Computed values

chromium disilicide (I4/mmm, no. 139)
functional: DFT-PBE
bulk modulus: 196 GPa
experiment: CrSi2 (P6222): bulk modulus 172 GPa (single crystal)